DFT results

When half-Heusler HfRhBi (on the lattice of HfRhSb) is calculated with DD-PBE0, the calculated band gap is 0.92 eV.

We ran HSE06 on CoSO₄ (Cmcm, orthorhombic) and found that its calculated band gap is 4.86 eV.

When AlSc3Ru2 (P4/mmm) is calculated with HSE06, the calculated band gap is 0.00 eV.

We ran r2SCAN on Ba2CaMg (P4/mmm) and found that its calculated band gap is 0.00 eV.

We ran r2SCAN on Lu₂O₃ (R3̄c, rhombohedral) and found that its calculated band gap is 4.60 eV. In experiments on Lu2O3 (Ia-3), the band gap is 5.5 eV (optical edge).

We ran HSE06 on anti-Ruddlesden–Popper Ba₄As₂O and found that its calculated band gap is 1.24 eV.

We ran HSE06 on CsMgZn₃P₃ (Pmm2, orthorhombic) and found that its calculated band gap is 1.32 eV.

We ran HSE06 on ordered Mg₀.₂₅Cd₀.₂₅Hg₀.₅Te (P3m1, trigonal) and found that its calculated band gap is 0.76 eV.

When SrCdGa₄O₈ (Imm2, orthorhombic) is calculated with HSE06, the calculated band gap is 3.95 eV.

We ran HSE06 on a random solid solution of AlSb₀.₄₉₁As₀.₅₀₉ (F4̄3m, cubic) and found that its calculated band gap is 1.78 eV.

When PbMg₃(CO₃)₄ (R32, rhombohedral) is calculated with HSE06, the calculated band gap is 6.07 eV.

We ran r2SCAN on Ca₂TeF₂ (Fmmm, orthorhombic) and found that its calculated band gap is 2.03 eV.

When Pd₈Al (I4/mmm, tetragonal) is calculated with PBEsol+DMFT, the calculated band gap is 0.00 eV.

We ran HSE06 on PbSi₂Ge₃ (C222₁, orthorhombic) and found that its calculated band gap is 0.58 eV.

When Rb₂PbSn₂Se₄ (C2/m, monoclinic) is calculated with SOGGA11-X, the calculated band gap is 2.45 eV.

When LiCuNb2O6 (R3) is calculated with HSE06, the calculated band gap is 2.40 eV.

We ran HSE06 on NiAl₂ (Fm3̄m, cubic) and found that its calculated band gap is 0.00 eV.

We ran r²SCAN0 on Li2BeF4 (R-3) and found that its calculated band gap is 11.34 eV.

We ran PBEsol+D3(BJ) on Au2AsPO8 (C2) and found that its calculated band gap is 1.79 eV.

When MnNi₃Se₂S₂ (Cmm2, orthorhombic) (on the lattice of CoNi3Se2S2) is calculated with HSE06, the calculated band gap is 0.00 eV.

We ran HSE06 on AgSbTeSe (P4/mmm, tetragonal) and found that its calculated band gap is 0.00 eV.

When NiRh₂S₂ (Ibam, orthorhombic) is calculated with HSE06, the calculated band gap is 0.00 eV.

We ran HSE06+D3 on ThSi2-type BaGe₂ and found that its calculated band gap is 0.00 eV. In the lab, BaGe2 (orthorhombic, Pnma) shows a band gap of 1.0 eV.

When CoSF (P2/m) is calculated with HSE06, the calculated band gap is 2.26 eV.